DFT results

CaYPt4In2 intermetallic in P-6m2, neutral Ca_i center, 32 atoms per supercell by r2SCAN meta-GGA -> near-Fermi-level density of states (DOS, window half-width ≈ 0.4 eV) 0.416 states/eV per atom
tetragonal scheelite BiVO4 by revPBE -> formation enthalpy -1.81 eV atom⁻¹
hexagonal Na3Bi in P6_3/mmc by HSE06+SOC -> σ_a/τ (undoped, 300 K) 0.80 ×10¹⁸ per Ω m s, σ_a/τ (undoped, 600 K) 2.1 ×10¹⁸ per Ω m s, σ_a/τ (undoped, 900 K) 3.6 ×10¹⁸ per Ω m s, intrinsic electrical conductivity in the c direction divided by the relaxation time at 300 K 0.34 ×10¹⁸ per Ω m s, intrinsic electrical conductivity in the c direction divided by the relaxation time at 600 K 1.3 ×10¹⁸ per Ω m s, intrinsic electrical conductivity in the c direction divided by the relaxation time at 900 K 2.6 ×10¹⁸ per Ω m s
Ti5GaSb2 in I4/mcm by RPBE -> RPBE-calculated oxygen adsorption energy ΔE_O* -3.11 eV
Ni2Pt7Zn7Ga2 intermetallic in Cmmm by r2SCAN meta-GGA -> mass per unit volume 13.97 g/cc, formation energy ΔE_cp relative to the most competing phases 22 meV per atom, cohesive energy E_c 4.17 eV atom⁻¹, density of states at the Fermi level 0.21 per eV per atom
Pt7Ni intermetallic in Fm-3m, under uniaxial strain of -1% in the [111] direction by HSE06 hybrid DFT -> magnetization M 0.49 Bohr magnetons per atom
NaGdMgWO6 in P21 by r2SCAN meta-GGA -> mean phonon frequency ⟨ω⟩ for Na atoms 184 cm^-1, mean phonon frequency ⟨ω⟩ for Gd atoms 134 cm^-1, mean phonon frequency ⟨ω⟩ for Mg atoms 331 cm^-1, mean phonon frequency ⟨ω⟩ for W atoms 197 cm^-1, mean phonon frequency ⟨ω⟩ for O atoms 446 cm^-1
AcMg2Ag intermetallic in Cmcm by r2SCAN meta-GGA -> N(E_F) with SOC 0.55 per eV per atom
UPuO4 in R-3m by r²SCAN+U (remark: One compound that might be among its lowest competing phases, U5PuO12 (structure by analogy, space group C2/m, with 18 atoms in its primitive cell), went uncalculated, so the energy above the hull may be too low) -> distance to the convex hull 0.0 meV per atom
uranium tantalum oxide (UTa2O8) in C2/m by r²SCAN shifted to the HSE06 gap -> refractive index for 589 nm light polarised parallel to the b-axis 2.15, index of refraction at 589 nm for light polarized 39° from the c-axis 2.24, RI at 589 nm (vibration direction 27° from a) 2.32
a-SiO2, B_Si center, site-to-site average by r2SCAN meta-GGA (remark: the same calculation in HSE06 failed its lab check; a learned potential made the glass) -> (0/−1) acceptor level above the valence band 1.58 eV
aluminum vanadium telluride (AlV4Te8) in F-43m by r²SCAN+rVV10 -> shortest Al–Te bond length 2.62 Å, shortest V–Te bond length 2.67 Å
Cd3(CO3)(SeO3)(OH)2 in Pnma by r²SCAN+rVV10 -> distance to the convex hull 0.0 meV per atom, cohesive energy E_c 4.10 eV atom⁻¹, mass per unit volume 5.28 g/cc
ScZrMnCo3 intermetallic in R3m by r2SCAN meta-GGA -> Sc 3d PDOS per atom integrated over occupied states 1.9, occupied Sc 3d band centre relative to E_F -2.10 eV, Zr 4d PDOS per atom integrated over occupied states 3.2, occupied Zr 4d band centre relative to E_F -2.36 eV, Mn 3d PDOS per atom integrated over occupied states 5.8, occupied Mn 3d band centre relative to E_F -2.33 eV
CaSnB2S6 in R-3 by r2SCAN meta-GGA -> root mean square atomic displacement (Ca, ∥ c, 298 K) 0.108 Å, Ca RMS displacement ⊥ c at 298 K 0.119 Å, root mean square atomic displacement (Sn, ∥ c, 298 K) 0.107 Å, Sn RMS displacement ⊥ c at 298 K 0.090 Å, root mean square atomic displacement (B, ∥ c, 298 K) 0.115 Å, B RMS displacement ⊥ c at 298 K 0.094 Å
24R-SiC by r2SCAN meta-GGA -> phonon free energy F_ph(50 K) 112 meV per atom, phonon free energy F_ph(100 K) 112 meV per atom, phonon free energy F_ph(200 K) 110 meV per atom, phonon free energy F_ph(298 K) 104 meV per atom, phonon free energy F_ph(600 K) 58 meV per atom, phonon free energy F_ph(1000 K) -51 meV per atom
strontium yttrium technetium oxide (Sr2YTcO6) in P2_1/c by r2SCAN meta-GGA -> distance to the convex hull 0.0 meV per atom, cohesive energy E_c 5.98 eV atom⁻¹, mass per unit volume 5.53 g/cc
Ca4MgAu intermetallic in F-43m, (1 0 0) surface plane, top layer half a layer of Ca, then Ca by r2SCAN meta-GGA -> tensile surface stress τ averaged over in-plane directions 0.5 N/m
calcium copper platinum silicide (CaCuPtSi2) in I-4m2, (001)-plane biaxial strain: -1.2% by r2SCAN meta-GGA -> average volume per atom 16.5 Å3/atom
Ag3Cu2F7 in I4/mmm by r2SCAN meta-GGA -> G-modulus 10.9 GPa, elastic modulus (E) 31.3 GPa, negative ratio of transverse to axial strain 0.44, mass per unit volume 6.20 g/cc, K 80.7 GPa, universal anisotropy 1.7
CaMgP2Se6 in R3 by r2SCAN meta-GGA -> powder SHG coefficient 10.3 pm/V, max. d_SHG (all polarizations parallel) 14.7 pm/V, nonlinear optical Miller delta δ_M 0.097 pm/V
molybdenum silicide (Mo7Si) in Pm-3, spin-orbit: if heavy by r²SCAN with the coupling to phonons -> Sommerfeld constant from r2SCAN with any spin-orbit coupling correction included 25.59 mJ/(mol K²)
rubidium lead protactinium selenide (Rb3Pb2PaSe6) in C2/m by r²SCAN+rVV10 -> distance to the convex hull 0.0 meV per atom, cohesive energy E_c 3.97 eV atom⁻¹, mass per unit volume 5.90 g/cc, ΔE_f with SOC -1.292 eV atom⁻¹
SmNiGa2 intermetallic in Cmmm by r2SCAN meta-GGA -> maximum phonon wavenumber 306 cm^-1, average phonon wavenumber 148 cm^-1, Debye temperature θ_D from the average phonon frequency 284 K, largest gap in the vibrational density of states (VDOS) 0 cm^-1, zero-point vibrational energy (ZPVE) 27.5 meV per atom, gravimetric heat capacity at constant volume (298 K) 0.273 J/g·K
manganese vanadium telluride (MnVTe4) in P2/m by r²SCAN+rVV10 -> Mn local moment 3.55 Bohr magnetons, V local moment 1.78 Bohr magnetons
ordered Hg0.5Zn0.5Te(1 0 0) surface in P-4m2, top layer HgTe, then ZnTe and, on the other side, top layer ZnTe, then HgTe by r²SCAN+rVV10 -> γ_avg 0.34 J m⁻², azimuthally averaged mean surface stress (tensile > 0) 0.4 N/m
cesium calcium iodide (Cs4Ca3I10) in I4/mmm by an estimate of Ce³⁺'s light (r²SCAN+U ΔSCF and a learned potential's force constants) -> estimated Ce³⁺ Stokes shift 0.11 eV, estimated FWHM of each of the two Ce³⁺ emission bands at 300 K 128 meV
PbZrO3 in Pbam, electrons by r²SCAN+SOC -> (PF/τ)_max (300 K, abs(S) ≥ 100 μV/K) 2.9 ×10¹⁰ W/(m K² s), (PF/τ)_max (600 K, abs(S) ≥ 100 μV/K) 13 ×10¹⁰ W/(m K² s)
BaAg2CuV2O8 in P-1, neutral V vacancy, site 2i at 0.33 0.67 0.37, V-rich by r2SCAN meta-GGA -> energy of formation 11.35 eV
RbTl(SeH)2 in I4/m by HSE06 hybrid DFT -> calculated min. direct gap 2.33 eV, calculated E_g (with SOC) 2.08 eV, calculated lowest direct energy gap with spin–orbit effects 2.08 eV
Er2SeS2(0 1 0) surface in Immm by r²SCAN+rVV10 -> specific surface energy 0.64 J m⁻²
YAg3P2S8 in C2/c, electrons by HSE06+SOC -> thermopower S with 1e+18 carriers/cm³ at 300 K -542 μV/K, thermopower S with 1e+19 carriers/cm³ at 300 K -347 μV/K, thermopower S with 1e+20 carriers/cm³ at 300 K -174 μV/K, thermopower S with 1e+21 carriers/cm³ at 300 K -59 μV/K